Compound; Space group; Case; Theory; Remark; Result; experiment
zinc blende CdS; -; -; PBEsol on HSE06 bands + SOC; -; "electron mobility at 300 K (mean over directions) 383.2 cm²/(V s); hole mobility at 300 K (mean over directions) 30.19 cm²/(V s)"; "electron mobility = 20 cm²/(V s) (sphalerite); CdS (wurtzite, P63mc): hole mobility = 50 cm²/(V s) (300 K)"
SeS₂; C2; -; HSE06+D3; -; "calculated least direct gap 2.86 eV; density 3.23 g/cm³; energy above competing phases 48 meV/atom"; -
OsO₂; C2/m; -; r2SCAN; -; magnetic moment 0.00 μB/atom; -
SrPd2H3; Immm; no spin; r2SCAN; -; formation energy -0.47 eV/atom; -
PtReW; P-6m2; wavelength: 633, thickness: 10; PBEsol; -; "chroma C* 1; share of sunlight that a flat surface absorbs 34 %; transmittance of daylight through a film 10 nm thick 14 %; width of the hyperbolic range of photon energy 0.00 eV; contrast of the reflectance between polarisations at 633 nm 6 points; mean absorption of a small sphere in water from 400 to 700 nm 9.6 μm² per μm³"; -
NaTl2VO4; P21/m; -; r2SCAN+rVV10; -; "shear modulus 13 GPa; Young's modulus 34 GPa"; -
Ga₅In; I-4m2; -; r2SCAN; -; magnetic moment 0.00 μB/atom; -
AgNa₂KBr₄; I-4m2; element: Ag; r2SCAN+rVV10, harmonic; -; "lowest optical phonon at Γ (negative if imaginary) by r2SCAN 26 cm⁻¹; highest phonon at Γ without the LO shift by r2SCAN 206 cm⁻¹; lowest phonon among the waves that double the cell (negative if imaginary) by r2SCAN 19 cm⁻¹; most imaginary phonon (negative, or 0 if there is none) by r2SCAN 0 cm⁻¹; top of the phonon spectrum by r2SCAN 225 cm⁻¹; mean phonon frequency by r2SCAN 99 cm⁻¹"; -
CuGd₂NaS₄; Cmcm; -; PBE; -; "density 4.89 g/cm³; energy above competing phases 0 meV/atom; cohesive energy 4.66 eV/atom"; -
CuCa₂O₃; Immm; (001) surface plane, 18.1 Å slab; PBEsol; doubtful; density of states within about 0.2 eV of the Fermi level 0.113 states/eV per atom; -
GeSiC2; P-4m2; +0.5% uniaxial strain along [001]; GFN1-xTB (tight binding); -; electron effective mass 0.39 m_e; -
GaCuS2; P3m1; -; PET-OMAD-S (machine-learned potential); -; lowest optical phonon at the zone centre (negative if imaginary) 50.29 cm⁻¹; -
TlHgSb; P6₃/mmc; -; r2SCAN+rVV10; -; "density 9.59 g/cm³; energy above competing phases 45 meV/atom; cohesive energy 1.94 eV/atom; states at Fermi level 0.054 per eV per atom"; -
Bi₂Se₃; -; two-dimensional crystal, parallel-stacked bilayer with Se directly above non-interfacial Se; PBE+D3(BJ); -; binding energy of the two layers 0.395 J/m²; -
NbFe₂HgO₆; P-1; -; r2SCAN+U; -; volume 16.8 Å³/atom; -
antifluorite Li₂Se; -; uniaxially strained by +2% along [111]; PBEsol; -; volume 17.8 Å³/atom; unstrained Li2Se (Fm-3m): volume = 18.05 Å³/atom (diffraction)